{"compound": "tetragonal ScTi2SnN", "space_group": "P4/mmm, tetragonal", "method": "r2SCAN", "scandium electric field gradient (Vzz) [×10²¹ V/m²]": -5.28, "ηQ(Sc)": 0.03, "Sc quadrupolar coupling magnitude [MHz]": 28.1, "highest ν_NQR(Sc) [MHz]": 6.02, "titanium electric field gradient (Vzz) [×10²¹ V/m²]": -9.17, "ηQ(Ti)": 0.08}
{"compound": "monoclinic Tl5Br2F3", "space_group": "C2/m, monoclinic", "method": "r2SCAN+rVV10", "⟨V_Bader⟩(Tl) [Å³]": 28.5, "⟨V_Bader⟩(Br) [Å³]": 36.2, "⟨V_Bader⟩(F) [Å³]": 13.8}
{"compound": "orthorhombic CaSn4Te5", "space_group": "Immm, orthorhombic", "method": "HSE06+SOC", "relaxation-time-normalized electrical conductivity of the undoped crystal at 300 K [×10¹⁸ per Ω m s]": 0.00040, "relaxation-time-normalized electrical conductivity of the undoped crystal at 600 K [×10¹⁸ per Ω m s]": 0.066, "relaxation-time-normalized electrical conductivity of the undoped crystal at 900 K [×10¹⁸ per Ω m s]": 0.54}
{"compound": "orthorhombic MgGaSb", "space_group": "Pnma, orthorhombic", "method": "HSE06", "theoretical E_gap with SO coupling [eV]": 0.00}
{"compound": "orthorhombic zinc germanium nitride", "method": "HSEsol", "average volume per atom [Å³/atom]": 11.1, "measured": "volume = 11.40 Å³/atom (diffraction)"}
{"compound": "tetragonal Cu2HgSiS4", "space_group": "I-42m, tetragonal", "method": "GAM", "heat of formation [eV atom⁻¹]": -0.28}
{"compound": "monoclinic PtGeS2Se", "space_group": "C2/m, monoclinic", "method": "r2SCAN+rVV10", "electron band mass [m₀]": 0.40}
{"compound": "CuMgP2O7", "space_group": "P-1", "method": "r2SCAN+U+rVV10", "compression modulus [GPa]": 130}
{"compound": "trigonal Mo2SSe3", "space_group": "P3m1, trigonal", "method": "r2SCAN+D3(BJ)", "heat of formation [eV atom⁻¹]": -0.82}
{"compound": "trigonal Zr4Ge2CN", "space_group": "P-3m1, trigonal", "system": "fixed Zr4Sn2CN cell", "method": "WC", "electronic DOS in a window of about ±0.2 eV centered on the Fermi energy [states/eV per atom]": 0.407}
{"compound": "CaAsN", "space_group": "P21/m", "method": "r2SCAN", "4s orbital population per As atom (occupied states)": 1.6, "occupied As 4s band centre relative to EF [eV]": -11.51, "4p orbital population per As atom (occupied states)": 3.1, "occupied As 4p band centre relative to EF [eV]": -4.19, "2p orbital population per N atom (occupied states)": 4.5, "occupied N 2p band centre relative to EF [eV]": -3.25}
{"compound": "orthorhombic CsCeSiS4", "space_group": "Pnma, orthorhombic", "method": "r2SCAN+rVV10", "magnetisation μ0M [T]": 0.061}
{"compound": "NaLiAl2Te4", "space_group": "I-42m", "method": "r2SCAN+rVV10", "distance to the convex hull [meV/atom]": 59, "cohesive energy [eV atom⁻¹]": 3.29, "density [g/cm³]": 3.91, "formation energy with SOC [eV atom⁻¹]": -0.752}
{"compound": "orthorhombic Si2(CN2)N2", "space_group": "Aea2, orthorhombic", "system": "neutral point defect V_N, 8b position, fractional coordinates (0.03, 0.09, 0.06), nitrogen-rich conditions", "method": "r2SCAN", "ΔEf [eV]": 3.80}
{"compound": "monoclinic K3USn2Se6", "space_group": "C2/m, monoclinic", "method": "r2SCAN+rVV10", "net magnetization [μB per atom]": 0.00}
{"compound": "trigonal MnIn(BF4)2", "space_group": "P-3m1, trigonal", "method": "r2SCAN+U", "net magnetization [μB per atom]": 0.00}